When FeAs2 (Pnnm) is measured, the band gap is 0.2 eV (marcasite). When loellingite iron diarsenide is calculated with WC, the computed E$_g$ is 0.3 eV.
When Tl$_2$AgTaS$_4$ (space group C2/c) is calculated with HSE06, the computed E$_g$ is 2.7 eV.
When NaEuPS$_4$ (space group Ama2) is calculated with r2SCAN, the computed E$_g$ is 0.5 eV.
When ordered Ge$_{0.5}$Si$_{2.5}$N$_4$ (space group Pm) (ε$_{biax}$ = -1.2% in the (001) plane) is calculated with HSE06@PBE, the computed E$_g$ is 5.6 eV.
When Hf2OSeS2 (space group No. 25) is calculated with HSE06, the computed E$_g$ is 1.5 eV.
When BiReO4 (space group Cmcm) is calculated with r2SCAN, the computed E$_g$ is 0.0 eV.
We ran HSE06@PBE on Al$_3$BP$_4$ (space group P$\bar{4}$3m) and found that its computed E$_g$ is 1.8 eV.
Measurements on unstrained AlAs (F-43m) find a band gap of 2.16 eV (approximate). We ran PBE on AlAs (aluminum arsenide) (ε$_{biax}$ = +0.75% in the (110) plane) and found that its computed E$_g$ is 1.5 eV.
In the lab, PbI2 (P-3m1) shows a band gap of 2.3 eV. We ran PBE on PbI$_2$ (lead(II) iodide) (space group Fd$\bar{3}$m) and found that its computed E$_g$ is 2.7 eV.
We ran HSE06@PBE on ordered Ge$_{0.25}$Si$_{0.75}$O$_2$ (space group Cmmm) (ε$_{biax}$ = +1% in the (001) plane) and found that its computed E$_g$ is 5.8 eV.
In experiments on Al0.5Ga1.5O3 (alloy, monoclinic beta, C2/m), the band gap is 5.15 eV (film, XPS energy loss onset). When Ga3AlO6 (space group R3) (start: r²SCAN) is calculated with GW (G0W0@r2SCAN), the computed E$_g$ is 6.0 eV.
When YGaAl2N4 (space group P-42m) is calculated with GW (G0W0@PBE), the computed E$_g$ is 3.0 eV.
In experiments on bulk GaN (wurtzite, P63mc), the band gap is 3.5 eV (300 K). We ran PBE0@PBE on the (10$\bar{1}$0) face of GaN (gallium(III) nitride) (8.4 Å thick) and found that its computed E$_g$ is 3.3 eV.
We ran r2SCAN on PdPtZn$_6$ (space group P4/mmm) and found that its computed E$_g$ is 0.0 eV.
We ran r2SCAN on Y2NiWO7 (space group Imma) and found that its computed E$_g$ is 0.2 eV.
When RbIBr$_2$ (rubidium dibromoiodide) (space group Pnma) is calculated with G0W0 with spin-orbit coupling, the computed E$_g$ is 3.9 eV.
When BOF (boron oxyfluoride) (space group I4mm) is calculated with r2SCAN0, the computed E$_g$ is 10.1 eV.
When KTa(BO$_3$)$_2$ (space group R$\bar{3}$) is calculated with r2SCAN+rVV10, the computed E$_g$ is 4.0 eV.
When CdHg$_2$ZnTe$_4$ (space group Pmm2) (uniaxial strain ε = -2.4% along [001]) is calculated with LAK, the computed E$_g$ is 0.5 eV.
We ran r2SCAN on AgCdF5 (space group P-1) and found that its computed E$_g$ is 1.4 eV.
We ran HSE06 on Th$_2$ZrN$_3$Br$_3$ (space group Pmmn) and found that its computed E$_g$ is 1.3 eV.
We ran HSE06 on half-Heusler LiCdAs and found that its computed E$_g$ is 0.7 eV.
We ran r2SCAN on NaLi2As (space group Imm2) and found that its computed E$_g$ is 1.5 eV.
We ran HSE06 on NaBaPdH$_3$ (space group P6$_3$/mmc) and found that its computed E$_g$ is 2.3 eV.